DFT results

HSE06 hybrid DFT run on VReO6 (Pc, No. 7) finished: calculated E_gap = 1.95 eV
DFT (PBEsol) run on Ag2HfCl6 (P-31m, No. 162) finished: crystal density = 4.81 g/cm3
r2SCAN+D4 run on IrOF4 (I4/m, No. 87) finished: calculated E_gap = 0.78 eV
DFT (PBEsol) run on zinc blende cadmium(II) sulfide, +2.4% uniaxial strain along [111] (remark: without LO-TO splitting) finished: highest Γ-point phonon frequency = 230 cm^-1; vs expt.: CdS (F-43m): highest zone-centre phonon = 246 cm⁻¹ (film, 4.1 nm, 100 K, in situ resonant Raman)
DFT (PBE) run on ZrCr2Pd9 (I4/mmm, No. 139) finished: magnetic moment per atom = 0.00 μB/atom
PET-OMAD-S (machine-learned potential) run on C15 SrIr2 finished: bulk elastic modulus = 157 GPa; vs expt.: bulk modulus = 148.7 GPa (cubic Laves phase C15 (MgCu2 type))
DFT-LDA run on B1 tantalum monocarbide, -0.8% biaxial strain in the (001) plane finished: minimum optical phonon frequency ω_min at the Γ point (imaginary modes negative) = 552.0 cm^-1
vdW-DF-cx run on rock salt barium sulphide, -1.6% biaxial strain in the (110) plane finished: volume per atom = 31.7 Å3/atom; vs expt.: unstrained BaS (Fm-3m): volume = 32.58 Å³/atom (diffraction)
DFT (PBE) run on quartz (silicon dioxide) (P3221, No. 154), at 1.5 GPa finished: electron effective mass m* = 0.49 m_0; vs expt.: SiO2 (amorphous): electron mass = 0.5 m_e (film, tunnelling effective mass, thermally grown thin oxide, Fowler-Nordheim tunnelling)
PBE+D3(BJ) run on ZrSSe, sheet, two layers, parallel, Se over Se finished: calculated minimum vertical band gap = 1.191 eV
PBE+rVV10L run on VMoSi (F-43m, No. 216) finished: magnetic moment per atom = 0.35 μB/atom
DFT (PBE) run on LuNbO4 (Cmcm) finished: volume per atom = 16.1 Å3/atom